Calculated properties

hybrid DFT (HSE06) run on Ca₂S (R-3m) finished: calculated bandgap = 0.00 eV
DFT (r2SCAN) run on SrZn₁₁ (I4₁/amd) finished: energy below which phonons contribute half of the electrical resistivity at 77 K = 13 meV
DFT (r2SCAN) run on MgZn₃O₄ (Pmn2₁), T = 300 K finished: 50% thermal conductivity accumulation frequency = 68 cm⁻¹, 90% thermal conductivity accumulation frequency = 127 cm⁻¹
r2SCAN+U run on Mg₄Mo₂O₉ (P-3c1), NM calculation finished: volumetric mass density = 4.58 g/cm^3
PET-OMat-S (machine-learned potential) run on YVN₂ (P6₃/mmc) finished: formation energy = -1.25 eV/atom
DFT (r2SCAN) run on NaVN₂ (I-42d) finished: distance between the nearest vanadium and nitrogen atoms = 1.80 Å, distance between the nearest sodium and nitrogen atoms = 2.46 Å
PBEsol+D3 run on cubic boron arsenide (F-43m) finished: average volume per atom = 13.7 A^3/atom; vs experimental value: volume 13.63 Å³/atom (diffraction)
r2SCAN+U run on Mn₂(SO₄)(OH)₂ (C2/c) finished: E_hull = 0.0 meV per atom, volumetric mass density = 3.40 g/cm^3